When BaSe3 (P-421m) is measured, the thermal conductivity is 1.07 W/(m K) (polycrystal, 295 K, total thermal conductivity of a semiconductor). According to Boltzmann equation in r2SCAN+rVV10, barium triselenide [P-421m] has a wave-like tunneling fraction of the lattice thermal conductivity at 300 K from r2SCAN with van der Waals corrections of 7.00 %, a ratio of maximum to minimum directional lattice thermal conductivity at 300 K from the Boltzmann transport equation with the r2SCAN functional of 1.05, a smallest eigenvalue of the κL tensor at 300 K (r2SCAN-BTE) of 1.28 W m⁻¹ K⁻¹, a mean relative phonon linewidth at 300 K (dispersion-corrected r2SCAN) of 2.9 % and an average κL at 300 K (BTE, r2SCAN) of 1.33 W m⁻¹ K⁻¹.